First-principles data

Calculations on CsIrSe2 (R3m) with SevenNet-l3i5 (machine-learned potential) yield a bulk modulus of 59 GPa. With RPBE, we obtain for CaCuBi (P63/mmc) (compare: mixture) a volume in RPBE of 26.54 Å³ per atom and a formation energy in RPBE of -0.469 eV per atom. Calculations on Ga4V2O9 (P-3c1) with r2SCAN+U yield a calculated Kane energy of the transition across the least direct gap of 0.00 eV, a calculated height of the onset of absorption above the band gap of 1.24 eV, a birefringence at 589 nm of 0.087 and a refractive index at 589 nm of 2.20. With DFT (r2SCAN), we obtain for Mn5FeRh6 (Immm) a mean Bader basin volume (Mn) of 10.4 Å³, a mean Bader basin volume (Fe) of 10.5 Å³ and a mean Bader basin volume (Rh) of 17.4 Å³. Calculations on WFe5Pt6 (Cmmm) with DFT (r2SCAN) yield a volume of 14 Å³/atom. With DFT (r2SCAN), we obtain for BiScO4 (Cmmm) a calculated least direct gap with spin-orbit coupling of 0.78 eV. With DFT (r2SCAN), we obtain for a (100) slab of HfCu2Si2 (I4/mmm) (3.7 Å thin film) a density of states within about 0.2 eV of the Fermi level of 0.629 states/eV per atom. Calculations on LaRuGe (P4/nmm) with DFT (r2SCAN) yield a permittivity at 633 nm (ε1) of 5.7 and a permittivity at 633 nm (ε2) of 20. With DFT (r2SCAN), we obtain for Ag2SbS3 (Immm) a plasma frequency of 3.61 eV, a rms Fermi velocity of 5.02 ×10⁵ m/s, a resistivity times mean free path of 20.2 ×10⁻¹⁶ Ω m², a lowest plasma frequency of 2.41 eV, a highest plasma frequency of 4.95 eV and a resistivity times mean free path along best axis of 11.6 ×10⁻¹⁶ Ω m². With DFT (r2SCAN), we obtain for Pb5Zr3Ti2O15 (PZT 60/40) (Cmm2) an electrons per atom (filled shells, Ti 3d) of 2.0, a band centre from the valence band top (filled shells, Ti 3d) of -3.34 eV, an electrons per atom (filled shells, O 2p) of 4.9 and a band centre from the valence band top (filled shells, O 2p) of -2.45 eV. Calculations on hole-type charge carriers in MgCdGe2P4 (I-4) with r2SCAN + spin-orbit coupling yield a Seebeck coefficient at 300 K (doping 1e+18 per cm³) of 454 μV/K, a Seebeck coefficient at 300 K (doping 1e+19 per cm³) of 276 μV/K, a Seebeck coefficient at 300 K (doping 1e+20 per cm³) of 150 μV/K and a Seebeck coefficient at 300 K (doping 1e+21 per cm³) of 62 μV/K. Calculations on stannite copper cadmium tin sulfide (I-42m) (under uniaxial strain of +1.2% in the [001] direction) with DFT-PBEsol yield an energy relative to the unstrained cell of 0.409 meV/atom and a uniaxial stress, positive in tension of 0.527 GPa. Calculations on Ag4Au2Ga (Cmmm) with DFT (r2SCAN) yield a mean Bader basin volume (Ag) of 18.6 Å³, a mean Bader basin volume (Au) of 20.5 Å³ and a mean Bader basin volume (Ga) of 13.2 Å³. With the RPA on the volume (on r2SCAN's orbitals), we obtain for CsLiCl2 (C2/c) a volume by the RPA of 29.01 Å³ per atom. With GAM, we obtain for Nb3Al5 (Cmmm) (remark: without LO-TO splitting) a highest zone-center phonon of 378 cm-1. Calculations on Li4IrAgSn2 (P-4m2) with DFT (r2SCAN) yield a calculated band gap with spin-orbit coupling of 0.00 eV. With LAK, we obtain for Ga substituting for As (6-fold site) in alpha-As2Te3 (C2/m) (1 in 12) (remark: doubtful: it includes the strain energy of another functional's geometry) a substitution energy of -0.5 eV. Calculations on CaCdBr2 (R-3m) with DSH yield a calculated band gap of 2.9 eV. With r2SCAN+rVV10, we obtain for RbLiBa2I6 (R3) an energy above hull of 100 meV/atom, a cohesive energy of 3.34 eV/atom, a density of 3.99 g/cm³ and a formation energy with spin-orbit coupling of -1.767 eV/atom. Calculations on ThH2S (Pmmn) with DFT (r2SCAN) yield a mean Bader charge (Th) of 2.37 e, a mean Bader charge (H) of -0.59 e and a mean Bader charge (S) of -1.19 e. Calculations on SrNiRhAs2 (I-4m2) with DFT (r2SCAN) yield a states at the Fermi level of 0.74 per eV per atom. Calculations on Zr6ZnN (P-1) with DFT (r2SCAN) yield a volume of 20 Å³/atom. With DFT (r2SCAN), we obtain for a (10-10) slab of TlMo3Se3 (P63/m) (Se termination above Tl) a surface energy of 0.1 J/m2. With DFT (r2SCAN), we obtain for Zr3Pd3Al2 (P63/mcm) a resistivity times mean free path along worst axis of 24.7 ×10⁻¹⁶ Ω m². With MACE-MPA-0 (machine-learned potential), we obtain for Mn7CrCo (Fmm2) a volume of 11 Å³/atom. Calculations on a Sb(0001)/ZrO2-ended BaZrO3(001) stack with r2SCAN+rVV10 with HSE06 band edges yield an electron barrier of 2.32 eV. Calculations on Cd3SSeTe (Cm) with DFT-PBEsol yield a hole mass (harmonic mean over directions) of 0.148 m_e, a shear modulus (Hill average) of 15.55 GPa, a Young's modulus (Hill average) of 42.31 GPa, a Poisson's ratio (Hill average) of 0.361 and a longitudinal speed of sound in a polycrystal of 3.586 km/s. Calculations on HoGa2 (holmium digallide) (Fd-3m) with MACE-MPA-0 (machine-learned potential) yield a volume of 20 Å³/atom. When HoGa2 (P6/mmm) is measured, the volume is 20.51 Å³/atom (diffraction). With hybrid DFT (HSE06), we obtain for Sn at the Si position in glassy Si4N2O5 (remark: this method missed its lab check in oxides; a learned potential made the glass; HSE06 spreads holes too much in silica) a standard deviation over sites of the vertical level above valence band (charge 0 to -1) of 0.49 eV, a standard deviation over sites of the vertical level above valence band (charge -1 to 0) of 0.75 eV and a standard deviation over sites of the vertical level above valence band (charge -2 to -1) of 0.50 eV. With r2SCAN+D4+SOC, we obtain for C2N2O6S2 (C2/c) (under an applied pressure of 6 GPa) an electron effective mass of 2.74 m_e. With DFT (r2SCAN), we obtain for SrPdCuSbAs (P4/nmm) a states at the Fermi level per eV per atom of its element (Sr 4d) of 0.16, a states at the Fermi level per eV per atom of its element (Pd 4d) of 0.23, a states at the Fermi level per eV per atom of its element (Cu 3d) of 0.12, a states at the Fermi level per eV per atom of its element (Sb 5s) of 0.017, a states at the Fermi level per eV per atom of its element (Sb 5p) of 0.41 and a states at the Fermi level per eV per atom of its element (As 4s) of 0.026. With DFT (r2SCAN), we obtain for Ag2CuTaTe4 (P-42m) a formation energy of -0.3 eV/atom.